{"compound": "tetragonal Cl8 K6 Mg1", "space_group": "I4/mmm", "method": "r2SCAN", "optical dielectric constant calculated with r2SCAN": 2.29}
{"compound": "monoclinic Ge3 S4 Sr1", "space_group": "Pm", "method": "r2SCAN", "optical dielectric constant calculated with r2SCAN": 10.12}
{"compound": "monoclinic Au1 Ge2 Hf4 Ir9 Sb8 Zr6", "space_group": "Cm", "method": "r2SCAN", "optical dielectric constant calculated with r2SCAN": 14.98}
{"compound": "Ag2SiO3", "space_group": "Cmc21", "method": "r2SCAN", "optical dielectric constant calculated with r2SCAN": 4.29}
{"compound": "Ag3VS4", "space_group": "P-43m", "method": "r2SCAN", "optical dielectric constant calculated with r2SCAN": 5.29}
{"compound": "orthorhombic niobium dioxide fluoride", "space_group": "Cmcm", "method": "r2SCAN", "optical dielectric constant calculated with r2SCAN": 3.71}
{"compound": "PbSiF6", "space_group": "C2/c", "method": "r2SCAN", "optical dielectric constant calculated with r2SCAN": 2.59}
{"compound": "orthorhombic Ga1 La1 O1 Se2", "space_group": "Pca2₁", "method": "r2SCAN", "optical dielectric constant calculated with r2SCAN": 6.30}
{"compound": "tetragonal Hg1 Mg1 Se4 Zn2", "space_group": "I4̄", "method": "r2SCAN", "optical dielectric constant calculated with r2SCAN": 6.61}
{"compound": "rhombohedral moly disulfide", "method": "r2SCAN", "optical dielectric constant calculated with r2SCAN": 11.78, "experiment": "MoS2 (P63/mmc): electronic permittivity 6.2 (single crystal, along c, oscillator fit to polarized infrared reflectance)"}
{"compound": "zavaritskite (bismuthyl fluoride)", "space_group": "P4/nmm", "method": "r2SCAN", "optical dielectric constant calculated with r2SCAN": 4.57}
{"compound": "orthorhombic Ga1 La1 Mg1 Te4", "space_group": "I222", "method": "r2SCAN", "optical dielectric constant calculated with r2SCAN": 9.31}